Computed values

r2SCAN meta-GGA run on alpha-CdO4U, under biaxial strain of +1.5% in the (0001) plane finished: cell volume per atom = 12.7 Å³ per atom [lab value: unstrained CdO4U (Cmmm): volume = 14.09 Å³/atom (diffraction)]
rev-vdW-DF2 run on Pt4S7Se3Zr (P3m1, no. 156), under biaxial strain of -0.8% in the (0001) plane finished: cell volume per atom = 19.5 Å³ per atom
HSE06+D3 run on In2GaGeS3 (P-3m1) finished: cell volume per atom = 23.6 Å³ per atom
r2SCAN meta-GGA run on ScHfBi intermetallic (I4/mmm, no. 139) finished: cell volume per atom = 23.9 Å³ per atom
PET-OMat-S (machine-learned potential) run on Al5As2InP4 (P3m1, no. 156) finished: cell volume per atom = 22.6 Å³ per atom
DFT (PBEsol) run on BaCaAuGa (R3m) finished: cell volume per atom = 32.7 Å³ per atom
r2SCAN meta-GGA run on kesterite Cu2ZnSnSe4 (I-4), +2% biaxial strain in the (001) plane finished: cell volume per atom = 23.4 Å³ per atom [lab value: unstrained Cu2ZnSnSe4 (I-42m): volume = 22.93 Å³/atom (diffraction)]
r²SCAN+SOC run on Br2CsF4GeRb (I-4m2, no. 119) finished: cell volume per atom = 27.0 Å³ per atom
DFT (PBEsol) run on Sr2Ca3Bi2O2 (P-4m2) finished: cell volume per atom = 25.5 Å³ per atom
r²SCAN+rVV10 run on HISU (R3m, no. 160) finished: cell volume per atom = 23.2 Å³ per atom
DFT (PBEsol) run on Mn4Rh4Bi3Sb (P-43m) finished: cell volume per atom = 19.2 Å³ per atom
r²SCAN+rVV10 run on C18H18N2O (P-1) finished: cell volume per atom = 8.9 Å³ per atom
r²SCAN+D3(BJ) run on 3R-molybdenum diselenide, ε_[11-20] = +1.5%, uniaxial finished: cell volume per atom = 20.6 Å³ per atom
rev-vdW-DF2 run on trifluorosulfonium tetrafluoroborate (P213, no. 198) finished: cell volume per atom = 19.2 Å³ per atom [lab value: (SF3)(BF4) (Pnma): volume = 13.77 Å³/atom (diffraction)]
r2SCAN meta-GGA run on Ca2LaBiGe2O9 (P21/c) finished: cell volume per atom = 15.2 Å³ per atom
r²SCANh run on Ir2Li2Mg2Sn3Zr2 (P3m1, no. 156), without spin polarization finished: cell volume per atom = 19.1 Å³ per atom
r²SCAN+rVV10 run on phosphonium bromide (P4/nmm, no. 129) finished: cell volume per atom = 12.7 Å³ per atom
BEEF-vdW run on Ta4Pt (Fmmm) finished: cell volume per atom = 17.8 Å³ per atom
r2SCAN meta-GGA run on yttrium fluoroselenide (P63/mmc, no. 194) finished: cell volume per atom = 21.4 Å³ per atom [lab value: YSeF (Pnma): volume = 21.28 Å³/atom (diffraction)]
r2SCAN meta-GGA run on Ga2TiO5 (gallium titanium oxide) (P21, no. 4) finished: cell volume per atom = 11.1 Å³ per atom
r2SCAN meta-GGA run on TlGeSe3 (P-1) finished: cell volume per atom = 30.1 Å³ per atom
r2SCAN meta-GGA run on WCo5 intermetallic (P-62m, no. 189) finished: cell volume per atom = 11.3 Å³ per atom
DFT (PBEsol) run on AlBiO2 (aluminum bismuth oxide) (C2/m, no. 12) finished: cell volume per atom = 13.6 Å³ per atom
r2SCAN meta-GGA run on Ca3Pt4Cd8 intermetallic (Fm-3m, no. 225) finished: cell volume per atom = 20.7 Å³ per atom [lab value: volume = 20.55 Å³/atom (293 K, diffraction)]
r²SCAN+rVV10 run on LaErPdTe3 (lanthanum erbium palladium telluride) (P21/m, no. 11) finished: cell volume per atom = 28.6 Å³ per atom
r²SCAN+rVV10 run on SnBiP (tin bismuth phosphide) (C2/m, no. 12) finished: cell volume per atom = 26.9 Å³ per atom
PET-OMat-S (machine-learned potential) run on Ni4InSn2Sb (I4/mmm) finished: cell volume per atom = 18.2 Å³ per atom
r2SCAN meta-GGA run on Nb3Pd intermetallic (Pm-3n, no. 223) finished: cell volume per atom = 17.3 Å³ per atom
r²SCAN+D3(BJ) run on SnPtO4 (tin platinum oxide) (Cmmm, no. 65), under biaxial strain of +1.5% in the (100) plane finished: cell volume per atom = 11.7 Å³ per atom
HSE06 hybrid DFT run on Nb2PbC (niobium lead carbide) (P63/mmc, no. 194) finished: cell volume per atom = 16.3 Å³ per atom
DFT (PBEsol) run on hexagonal calcium hydride, starting from the Cmcm structure finished: cell volume per atom = 10.7 Å³ per atom [lab value: CaH2 (Pnma): volume = 12.25 Å³/atom (150 K, diffraction)]
MACE-MPA-0 (machine-learned potential) run on SrIrNiZn intermetallic (R3m, no. 160) finished: cell volume per atom = 20.9 Å³ per atom